Computed values

HoAu2In (Fm-3m) | r2SCAN meta-GGA (remark: 4f levels left out) | distance to the convex hull: 0.0 meV/atom | density of states at the Fermi level: 0.38 per eV per atom | unrenormalized Sommerfeld coefficient γ$_{0}$: 3.60 mJ/(mol K²) | crystal density: 13.54 g/cm3 | SOC-corrected formation energy: -0.790 eV per atom
orthorhombic RuCoCe$_{2}$ (Pmmn, #59) | r2SCAN meta-GGA | distance to the convex hull: 0.0 meV/atom | crystal binding energy relative to isolated atoms: 5.09 eV per atom | density of states at the Fermi level: 0.92 per eV per atom | unrenormalized Sommerfeld coefficient γ$_{0}$: 8.68 mJ/(mol K²) | crystal density: 8.73 g/cm3
orthorhombic In$_{2}$ZnHf$_{4}$ (Cmmm, #65) | r2SCAN meta-GGA | distance to the convex hull: 69 meV/atom | crystal binding energy relative to isolated atoms: 4.70 eV per atom | density of states at the Fermi level: 0.61 per eV per atom | unrenormalized Sommerfeld coefficient γ$_{0}$: 10.01 mJ/(mol K²) | crystal density: 11.11 g/cm3 | SOC-corrected formation energy: -0.173 eV per atom
orthorhombic SnTl$_{5}$Ca$_{6}$ (Cmmm, #65) | r2SCAN meta-GGA | distance to the convex hull: 9 meV/atom | crystal binding energy relative to isolated atoms: 2.74 eV per atom | density of states at the Fermi level: 0.46 per eV per atom | unrenormalized Sommerfeld coefficient γ$_{0}$: 13.0 mJ/(mol K²) | crystal density: 6.66 g/cm3 | SOC-corrected formation energy: -0.599 eV per atom
cubic Zn$_{2}$NiRh (110) surface (Fm-3m, #225), 8.2 Å thick film | PBEsol+DMFT | electronic specific heat coefficient C$_{el}$/T: 6.064 mJ/(mol K²)
BaGa2Al2 (P4/nmm) | r2SCAN meta-GGA | distance to the convex hull: 16 meV/atom | crystal binding energy relative to isolated atoms: 3.40 eV per atom | density of states at the Fermi level: 0.20 per eV per atom | unrenormalized Sommerfeld coefficient γ$_{0}$: 2.35 mJ/(mol K²) | crystal density: 4.84 g/cm3
Pd2Sn4Sb (R-3m) | PBEsol+DMFT | electronic specific heat coefficient C$_{el}$/T: 8.568 mJ/(mol K²)
tetragonal MgLaCa$_{2}$ (I4/mmm, #139) | r2SCAN meta-GGA | distance to the convex hull: 18 meV/atom | crystal binding energy relative to isolated atoms: 2.50 eV per atom | density of states at the Fermi level: 0.58 per eV per atom | unrenormalized Sommerfeld coefficient γ$_{0}$: 5.44 mJ/(mol K²) | crystal density: 2.73 g/cm3
YPtAl11 (C2/m) | r2SCAN meta-GGA | distance to the convex hull: 109 meV/atom | crystal binding energy relative to isolated atoms: 4.08 eV per atom | density of states at the Fermi level: 0.44 per eV per atom | unrenormalized Sommerfeld coefficient γ$_{0}$: 13.5 mJ/(mol K²) | crystal density: 4.40 g/cm3 | SOC-corrected formation energy: -0.282 eV per atom
hexagonal Ga$_{2}$Pt$_{8}$LaCa (P6/mmm, #191) | r2SCAN meta-GGA | distance to the convex hull: 3 meV/atom | crystal binding energy relative to isolated atoms: 5.65 eV per atom | density of states at the Fermi level: 0.42 per eV per atom | unrenormalized Sommerfeld coefficient γ$_{0}$: 11.8 mJ/(mol K²) | crystal density: 14.25 g/cm3 | SOC-corrected formation energy: -0.858 eV per atom
tetragonal Ni$_{2}$Co$_{2}$Ir (P4/m, #83), periodic 1/1 multilayer | PBEsol+DMFT | electronic specific heat coefficient C$_{el}$/T: 37.460 mJ/(mol K²)
monoclinic Bi$_{4}$Pd$_{2}$Ni (C2/m, #12) | r2SCAN meta-GGA | distance to the convex hull: 31 meV/atom | crystal binding energy relative to isolated atoms: 3.29 eV per atom | density of states at the Fermi level: 0.47 per eV per atom | unrenormalized Sommerfeld coefficient γ$_{0}$: 7.77 mJ/(mol K²) | crystal density: 11.25 g/cm3 | SOC-corrected formation energy: -0.100 eV per atom
HfO2 (C2/m) | DFT (PBEsol) | softest optical mode frequency at q = 0 (negative if unstable): 76.02 1/cm | mode-averaged Grüneisen parameter at T = 300 K: 0.200 | C$_{p}$ at 300 K: 57.72 J/(mol K) | standard entropy at 298.15 K: 63.03 J/(mol K) [measured: HfO2 (monoclinic, P21/c): standard entropy 59.4 J/(mol K) (298 K); HfO2 (phase not stated): heat capacity 60.25 J/(mol K) (298.15 K)]
Ni3Ag3Al2 (Pmm2) | PBEsol+DMFT | electronic specific heat coefficient C$_{el}$/T: 14.184 mJ/(mol K²)
tetragonal Fe$_{4}$MnV$_{5}$ (P4/mmm, #123), ε$_{biax}$ = +1.5% in the (001) plane | PBEsol+DMFT | electronic specific heat coefficient C$_{el}$/T: 77.57 mJ/(mol K²)
tetragonal PtGe$_{4}$ (P4/nbm, #125) | r2SCAN meta-GGA | distance to the convex hull: 223 meV/atom | crystal binding energy relative to isolated atoms: 4.22 eV per atom | density of states at the Fermi level: 0.37 per eV per atom | unrenormalized Sommerfeld coefficient γ$_{0}$: 4.35 mJ/(mol K²) | crystal density: 9.01 g/cm3 | SOC-corrected formation energy: 0.022 eV per atom
ScPdGa5 (P4/mmm) | r2SCAN meta-GGA | distance to the convex hull: 0.0 meV/atom | crystal binding energy relative to isolated atoms: 3.68 eV per atom | density of states at the Fermi level: 0.32 per eV per atom | unrenormalized Sommerfeld coefficient γ$_{0}$: 5.25 mJ/(mol K²) | crystal density: 6.91 g/cm3
orthorhombic GaMg$_{2}$La (Cmcm, #63) | r2SCAN meta-GGA | distance to the convex hull: 48 meV/atom | crystal binding energy relative to isolated atoms: 2.92 eV per atom | density of states at the Fermi level: 0.26 per eV per atom | unrenormalized Sommerfeld coefficient γ$_{0}$: 2.48 mJ/(mol K²) | crystal density: 4.33 g/cm3
monoclinic BiY$_{4}$As$_{2}$Se (P2/m, #10) | r2SCAN+rVV10 | distance to the convex hull: 36 meV/atom | crystal binding energy relative to isolated atoms: 5.32 eV per atom | density of states at the Fermi level: 0.24 per eV per atom | unrenormalized Sommerfeld coefficient γ$_{0}$: 4.56 mJ/(mol K²) | crystal density: 6.36 g/cm3 | SOC-corrected formation energy: -1.724 eV per atom
orthorhombic SnMgSr (Pnma, #62) | PET-OMAD-S (machine-learned potential) | softest optical mode frequency at q = 0 (negative if unstable): 59.46 1/cm | direction-averaged CLTE at 300 K: 18.70 ppm/°C | mode-averaged Grüneisen parameter at T = 300 K: 1.443 | C$_{p}$ at 300 K: 73.83 J/(mol K) | standard entropy at 298.15 K: 119.43 J/(mol K)
tetragonal silver gallium telluride (AgGaTe2) (I-42d, #122) | r2SCAN+rVV10 | isochoric heat capacity C$_{V}$ at T = 50 K: 48.0 J/(mol K) | isochoric heat capacity C$_{V}$ at T = 100 K: 76.8 J/(mol K) | isochoric heat capacity C$_{V}$ at T = 200 K: 92.8 J/(mol K) | isochoric heat capacity C$_{V}$ at T = 298 K: 96.4 J/(mol K) | isochoric heat capacity C$_{V}$ at T = 600 K: 98.8 J/(mol K) | isochoric heat capacity C$_{V}$ at T = 1000 K: 99.6 J/(mol K)
rhombohedral Zn$_{8}$PdCa$_{3}$ (R-3m, #166) | r2SCAN meta-GGA | distance to the convex hull: 3 meV/atom | crystal binding energy relative to isolated atoms: 2.21 eV per atom | density of states at the Fermi level: 0.43 per eV per atom | unrenormalized Sommerfeld coefficient γ$_{0}$: 12.2 mJ/(mol K²) | crystal density: 5.73 g/cm3
hcp calcium (Ca) | DFT-LDA | standard entropy at 298.15 K: 41.99 J/(mol K) [measured: Ca (Fm-3m): standard entropy 41.6 J/(mol K) (298.15 K, evaluated compilation)]
monoclinic zinc orthoarsenite (Zn3As2O6) (P2$_{1}$/c, #14) | r2SCAN meta-GGA | vibrational entropy S$_{vib}$ at T = 50 K: 28 J/(mol K) | vibrational entropy S$_{vib}$ at T = 100 K: 81 J/(mol K) | vibrational entropy S$_{vib}$ at T = 200 K: 178 J/(mol K) | vibrational entropy S$_{vib}$ at T = 298 K: 256 J/(mol K) | vibrational entropy S$_{vib}$ at T = 600 K: 422 J/(mol K) | vibrational entropy S$_{vib}$ at T = 1000 K: 556 J/(mol K)
monoclinic Ga$_{6}$V$_{5}$Ta$_{5}$ (Pm, #6) | r2SCAN meta-GGA | distance to the convex hull: 15 meV/atom | crystal binding energy relative to isolated atoms: 5.32 eV per atom | density of states at the Fermi level: 0.70 per eV per atom | unrenormalized Sommerfeld coefficient γ$_{0}$: 26.2 mJ/(mol K²) | crystal density: 10.78 g/cm3 | SOC-corrected formation energy: -0.314 eV per atom
tetragonal La$_{4}$SrSe$_{5}$ (I4/mmm, #139) | r2SCAN+rVV10 | distance to the convex hull: 15 meV/atom | crystal binding energy relative to isolated atoms: 5.52 eV per atom | density of states at the Fermi level: 0.52 per eV per atom | unrenormalized Sommerfeld coefficient γ$_{0}$: 12.3 mJ/(mol K²) | crystal density: 6.07 g/cm3
monoclinic Ag$_{2}$SeS$_{3}$ (Cc, #9) | r2SCAN meta-GGA | isochoric heat capacity C$_{V}$ at T = 50 K: 60.6 J/(mol K) | isochoric heat capacity C$_{V}$ at T = 100 K: 97.8 J/(mol K) | isochoric heat capacity C$_{V}$ at T = 200 K: 129.6 J/(mol K) | isochoric heat capacity C$_{V}$ at T = 298 K: 139.8 J/(mol K) | isochoric heat capacity C$_{V}$ at T = 600 K: 147.0 J/(mol K) | isochoric heat capacity C$_{V}$ at T = 1000 K: 148.8 J/(mol K)
orthorhombic Zn$_{9}$Ag$_{2}$Ba$_{3}$ (Immm, #71) | r2SCAN meta-GGA | distance to the convex hull: 101 meV/atom | crystal binding energy relative to isolated atoms: 1.96 eV per atom | density of states at the Fermi level: 0.57 per eV per atom | unrenormalized Sommerfeld coefficient γ$_{0}$: 18.6 mJ/(mol K²) | crystal density: 6.20 g/cm3
monoclinic vanadium tetraphosphide (VP4) (C2/c, #15), -2.4% equibiaxial strain in (100), other strain components zero | PBEsol+DMFT | electronic specific heat coefficient C$_{el}$/T: 7.305 mJ/(mol K²)
K3MoO3(PO4) (C2/m) | r2SCAN meta-GGA | isochoric heat capacity C$_{V}$ at T = 50 K: 60 J/(mol K) | isochoric heat capacity C$_{V}$ at T = 100 K: 124 J/(mol K) | isochoric heat capacity C$_{V}$ at T = 200 K: 188 J/(mol K) | isochoric heat capacity C$_{V}$ at T = 298 K: 223 J/(mol K) | isochoric heat capacity C$_{V}$ at T = 600 K: 270 J/(mol K) | isochoric heat capacity C$_{V}$ at T = 1000 K: 288 J/(mol K)
rhombohedral cadmium aluminate (CdAl2O4) (R-3, #148) | r2SCAN, quasi-harmonic to first order, at constant pressure, with the electrons' part, if any | C$_{P}$ (r²SCAN, T = 300 K): 121.8 J/(mol K) [measured: CdAl2O4 (phase not stated): heat capacity 129.97 J/(mol K) (298 K)]
Zr4Ir2Co (R-3m), -1% biaxial strain in the (0001) plane | PBEsol+DMFT | electronic specific heat coefficient C$_{el}$/T: 22.253 mJ/(mol K²)